Calculated properties

We ran MACE-MPA-0 (machine-learned potential) on Zn4VPN6 in Cm and found that its volume is 11.4 Å³/atom. We ran r2SCAN on ordered NbSn0.5Si0.5As in No. 11 (superlattice with a 2 + 2 repeat) and found that its volume is 18.0 Å³/atom. We ran HSE06 on PtSiGe in No. 31 and found that its volume is 16.6 Å³/atom. We ran r2SCAN+rVV10 on elpasolite AlLiK2F6 and found that its volume is 11.7 Å³/atom. Measurements on AlLiK2F6 (Fm-3m) find a volume of 12.06 Å³/atom (diffraction).